r²SCAN run on MgTa2O6 (P321) (remark: signs depend on the cell's orientation) finished: piezoelectric stress coefficient e11 = 0.01 C/m2, piezoelectric stress coefficient e14 = 0.71 C/m2
HSE06 with spin–orbit coupling run on triclinic CeHf₃O₈ (P1̄, triclinic), n-type carriers (remark: The electrons are so heavy that they may hop rather than move in bands, which the calculation assumes) finished: thermopower at 900 K for a doping level of 1e+18 cm⁻³ = -912 μV K⁻¹, thermopower at 900 K for a doping level of 1e+19 cm⁻³ = -714 μV K⁻¹, thermopower at 900 K for a doping level of 1e+20 cm⁻³ = -515 μV K⁻¹, thermopower at 900 K for a doping level of 1e+21 cm⁻³ = -316 μV K⁻¹
r²SCAN run on rocksalt ZrN (Fm3̄m, cubic) finished: phonon-limited resistivity at 300 K along the most conductive direction (r2SCAN) = 14.20 μΩ-cm, maximum-to-minimum directional resistivity ratio from the r²SCAN functional = 1.00, ρ_ph(77 K) from Ziman's formula with r2SCAN = 1.37 μΩ-cm, r2SCAN phonon-limited TCR at 300 K = 0.421 % per K, τ_Drude (300 K, r2SCAN) = 4.4 fs, r2SCAN plasma frequency = 8.90 eV [experiment: ZrN (Fm-3m): plasma energy = 8.08 eV (film, Drude-Lorentz fit to a published dielectric function)]
r²SCAN+rVV10 run on YInSe3 (P21/m) finished: In–Se nearest-neighbor distance = 2.59 Å, Y–Se nearest-neighbor distance = 2.82 Å
r²SCAN run on LaTiTaO6 (Pna21) finished: effective longitudinal optical phonon frequency = 76 meV
r²SCAN+rVV10 run on tetragonal CaCu₂F₁₂ (P4̄m2, tetragonal) finished: absolute value of eQV_zz/h at the copper nucleus = 5.58 MHz, highest pure quadrupole resonance frequency of copper = 2.83 MHz
HSE06 run on cubic CaYMgIn (F4̄3m, cubic) finished: calculated band gap E_g = 0.00 eV
r²SCAN run on monoclinic TeO₂ (C2, monoclinic), at T = 300 K finished: phonon thermal conductivity in the a direction inside one 100 nm grain = 1.3 W/mK, single-grain lattice thermal conductivity κ_l (b axis, 100 nm grain) = 0.80 W/mK, lattice contribution to the thermal conductivity along c within one grain of size 100 nm = 1.6 W/mK
r²SCAN run on V7Al45 (C2/m), (20-1) surface, ending in 4 Al over Al finished: work function = 4.37 eV
r²SCAN+rVV10 with HSE06 band edges run on CdTe(100) covered by MgF₂(100), lattice match 2 finished: valence band lineup (film measured from the substrate) = -5.98 eV, conduction band lineup (film measured from the substrate) = 2.36 eV
r²SCAN run on orthorhombic Zr₂GaGe₃ (Amm2, orthorhombic) finished: K_0 = 117 GPa
PBEsol run on monoclinic Ca₅Sm₂Rh (P2₁/m, monoclinic) finished: D_calc = 3.48 g/cc, DOS at E_F = 1.27 per eV per atom